Computed values

Compound, Symmetry, Functional, Remark, Result, expt.
monoclinic Cr1 Ge2 Li1 O6, C2/c, r2SCAN, -, maximum on-site magnetic moment 2.38 Bohr magnetons; magnetization 0.00 T; energetic preference for ferromagnetism over the lowest-lying alternative ordering -9 meV per magnetic atom, "Cr1 Ge2 Li1 O6 (monoclinic pyroxene, low-temperature, P21/c): ordered moment 2.33 μB (powder, for Cr, neutron diffraction)"
monoclinic F2 Fe1, P2/m, r2SCAN+U+rVV10, -, maximum on-site magnetic moment 3.46 Bohr magnetons; energetic preference for ferromagnetism over the lowest-lying alternative ordering -15.5 meV per magnetic atom, "F2 Fe1 (rutile, P42/mnm): ordered moment 3.93 μB (single crystal, for Fe, high-energy nonresonant magnetic x-ray diffraction)"
orthorhombic Ge8 Sr7 U1, Cmm2, PBE, -, maximum on-site magnetic moment 2.70 Bohr magnetons; magnetization 0.00 T; modulus of the electron spin polarization P(EF) 0.0 %; energetic preference for ferromagnetism over the lowest-lying alternative ordering -8 meV per magnetic atom, -
monoclinic As1 Cr1 Ni1 O5, C2/c, r2SCAN+U, -, maximum on-site magnetic moment 2.44 Bohr magnetons; magnetization 0.13 T; energetic preference for ferromagnetism over the lowest-lying alternative ordering -14 meV per magnetic atom, -
NaRuO2, R-3m, r2SCAN+rVV10, the magnetic order is undecided, maximum on-site magnetic moment 0.68 Bohr magnetons; magnetization 0.27 T; modulus of the electron spin polarization P(EF) 100 %; energetic preference for ferromagnetism over the lowest-lying alternative ordering 0.0 meV per magnetic atom, -
monoclinic Fe1 O6 Sb1 Sr2, P21/c, r2SCAN+U, -, maximum on-site magnetic moment 4.01 Bohr magnetons; magnetization 0.00 T; energetic preference for ferromagnetism over the lowest-lying alternative ordering -42 meV per magnetic atom, -
hexagonal Ge1 Ni1 Sr7, P-6m2, r2SCAN, -, maximum on-site magnetic moment 0.16 Bohr magnetons; magnetization 0.03 T; modulus of the electron spin polarization P(EF) 21 %, -
TlPdF3, Pm-3m, HSE06, -, maximum on-site magnetic moment 1.38 Bohr magnetons; magnetization 0.00 T, -